First-principles data

Calculations on GaZn2MgSr [I4mm, No. 107] with r²SCAN yield a Fermi-level density of states of 0.44 per eV per atom.
With HSE, we obtain for a two-dimensional structure of germanium monophosphide an electron affinity χ of 4.20 eV.
Calculations on Pn-3m Cu2O(111) on 6H SiC(0001)A, fit 2 with r2SCAN+rVV10 with HSE06 band edges yield a valence band discontinuity ΔEv (positive if higher in the film) of 0.580 eV and a conduction band discontinuity ΔEc (positive if higher in the film) of -0.383 eV.
Calculations on Bi3Ba5O11 [Amm2, No. 38] with r²SCAN yield an average partial charge on barium by Bader partitioning of 1.57 e, an average partial charge on bismuth by Bader partitioning of 2.16 e and an average partial charge on oxygen by Bader partitioning of -1.31 e.
With G0W0 with spin-orbit coupling, we obtain for Rb2Se5 [P212121] a calculated bandgap energy of 1.97 eV.
Calculations on Ga3InTe2Se2 [Cm, No. 8] with TASK (remark: doubtful: the result may owe much to the strain of another method's geometry) yield a calculated minimum direct band gap of 1.353 eV.
With r²SCAN, we obtain for a neutral Bi vacancy defect in bismuth orthogermanate [I-43d, No. 220] a change in net magnetic moment per vacancy of 1 Bohr magnetons.
With r²SCAN, we obtain for Pt4NbZr [C2/m, No. 12] a Zr 4d orbital occupancy per atom of 2.9, a centroid of the occupied Zr 4d PDOS (EF = 0) of -2.95 eV, a Nb 4d orbital occupancy per atom of 4.0, a centroid of the occupied Nb 4d PDOS (EF = 0) of -3.20 eV, a Pt 5d orbital occupancy per atom of 8.9 and a centroid of the occupied Pt 5d PDOS (EF = 0) of -3.29 eV.
Calculations on K2ZnSiTe4 [I-42m] with r2SCAN+rVV10 yield a ΔEf of -0.74 eV/atom.
Calculations on protactinium diantimonide [P4/nmm, No. 129] with r2SCAN+rVV10 yield a N(EF) including spin-orbit coupling of 1.02 per eV per atom.
With r²SCAN, we obtain for TiTaMoCo [F-43m] an imaginary part of the interband dielectric function at 0.5 eV of 42, an imaginary part of the interband dielectric function at 0.75 eV of 53, an imaginary part of the interband dielectric function at 1 eV of 59, an imaginary part of the interband dielectric function at 1.25 eV of 45, an imaginary part of the interband dielectric function at 1.5 eV of 36 and an imaginary part of the interband dielectric function at 2 eV of 31.
With r²SCAN, we obtain for Fe3YLa2Si6 [C2/m, No. 12] ([100]–[010] shear strain: +3.38%) a mean NN distance of 2.485 Å, a shortest Y–neighbor distance in the first coordination shell of 3.010 Å and a longest Y bond length in the first coordination shell of 3.500 Å.
With r2SCAN+U, we obtain for MgCo2V2O8 [C2/m] (at 300 K) a phonon frequency below which 50% of the heat is carried of 75 cm^-1 and a phonon frequency below which 90% of the heat is carried of 228 cm^-1.
Calculations on VHfO4 [P2/c, No. 13] with HSE yield a calculated bandgap energy of 2.79 eV.
With r2SCAN+rVV10, we obtain for PSe [P2_1/c, No. 14] an elastic constant C44 of 6.0 GPa, an elastic constant C55 of 4.9 GPa, an elastic constant C66 of 5.0 GPa, an elastic constant C15 of 1.4 GPa, an elastic constant C25 of -0.1 GPa and an elastic constant C35 of -0.4 GPa.
With r²SCAN, we obtain for ZnCo6Fe5 [Immm, No. 71] an elastic constant C11 of 387 GPa, an elastic constant C12 of 156 GPa, an elastic constant C13 of 81.8 GPa, an elastic constant C22 of 309 GPa, an elastic constant C23 of 157 GPa and an elastic constant C33 of 383 GPa.
With r2SCAN+rVV10 with HSE06 band edges, we obtain for a Cl atom occupying a Se lattice site in gallium monoselenide [C2/m, No. 12] (atomic position 4i: 0.04, 0, 0.33) an emission FWHM at 300 K for hole capture in charge state -1 of 0.50 eV.
Calculations on the Fm-3m MgO(100)/P-3m1 CaMg2Sb2(10-11) interface with r2SCAN+rVV10 yield an interfacial work of separation of 0.49 J m⁻², a shortest nearest-neighbour distance across the interface of 2.01 Å and an interfacial dipole of -0.47 eV.
Calculations on trinickel tetraselenide [C2/m, No. 12] (at the lattice parameters of Pd3Se4) with PBEsol+DMFT yield a largest persistent d-electron local moment in the paramagnet of 0.239 Bohr magnetons, a largest instantaneous d-electron local moment of 1.110 Bohr magnetons and a mass enhancement factor of 1.397.
Calculations on H in an interstitial position in Ti2In2O7 [C2/m, No. 12] (defect formation energy minimized over growth conditions) with r2SCAN with HSE06 band edges yield a defect formation energy E^f for a mid-gap Fermi level of 0.09 eV.
Calculations on BiIn3Pt4Sr2 [P-4m2, No. 115] with r²SCAN yield a N(EF) including spin-orbit coupling of 0.40 per eV per atom.
Calculations on Al2Fe3Si4(114) surface [Cmcm, No. 63] (treated as non-magnetic) with r²SCAN yield a WF of 4.71 eV.
With r²SCAN, we obtain for Nb2MgS4(100) surface [Pnnm, No. 58] (top layer 2 S, then MgNb2) a surface energy of 1.61 J m⁻².
With RPA+ on HSE06's orbitals, we obtain for diffusion of interstitial Na in corundum aluminum(III) oxide (+1 charge state) (remark: this method missed its lab check) a (0 0 1) in-plane migration barrier of 2.79 eV.
Calculations on ScAg2YS4 [P2/m, No. 10] with r²SCAN yield an energy above the convex hull of 45 meV atom⁻¹, an atomization energy per atom of 4.66 eV/atom and a volumetric mass density of 4.84 g cm⁻³.
With r2SCAN+rVV10 shifted to the HSE06 gap, we obtain for YCeLi2Te4 [P2/m, No. 10] a n∞ of 2.63, an optical dielectric constant of 6.91, a n at 589 nm of 2.87, a long-wavelength Δn of 0.096, a Δn(589 nm) of 0.144 and a photon energy at which the direct absorption coefficient reaches 1 μm⁻¹ of 2.74 eV.
Calculations on dhcp lanthanum metal [P6_3/mmc, No. 194] with BLYP yield a rigidity modulus μ of the isotropic aggregate of 13.6 GPa, an effective isotropic Young modulus Y of 34.5 GPa, an effective isotropic Poisson ratio of 0.271, an elastic stiffness coefficient c11 of 44.3 GPa, an elastic stiffness coefficient c12 of 17.3 GPa and an elastic stiffness coefficient c13 of 14.2 GPa. Experimentally, it has a shear modulus of 14.3 GPa (4-layer polytype, CRC handbook value), a Young's modulus of 38.4 GPa (hcp) and a Poisson's ratio of 0.29 (polycrystal, 298 K).
Calculations on AlAu5Mg [P4/mmm, No. 123] with r²SCAN yield a nearest-neighbour Au–Al distance of 2.59 Å, an Au–Au nearest-neighbor distance of 2.92 Å and a nearest-neighbour Mg–Au distance of 2.92 Å.
Calculations on Al2Mo3Nb3 [R32, No. 155] with r²SCAN yield an average volume per atom of 16.2 Å³ per atom.
Calculations on ThBaS3 [Pnma, No. 62] with r2SCAN+rVV10 yield an EFG Vzz (Ba) of -7.04 ×10²¹ V/m², an electric field gradient asymmetry η at the barium nucleus of 0.94, a Ba NQCC (absolute value) of 40.2 MHz, a maximum barium nuclear quadrupole resonance (NQR) frequency of 22.9 MHz, an EFG Vzz (Th) of -9.36 ×10²¹ V/m² and an electric field gradient asymmetry η at the thorium nucleus of 0.96.
Calculations on AgCs5Cl4 [I4/mmm, No. 139] (+0.8% uniaxial deformation along [001]) with GGA-PBEsol yield a lowest zone-center optical phonon frequency (negative if imaginary) of 15.98 cm^-1.
Calculations on Al2Rb2P2S9 [Pmn2_1, No. 31] with r2SCAN+rVV10 shifted to the HSE06 gap yield a n∞ of 2.04, an optical dielectric constant of 4.16, a n at 589 nm of 2.11, a long-wavelength Δn of 0.042, a Δn(589 nm) of 0.053 and a Vd of 20.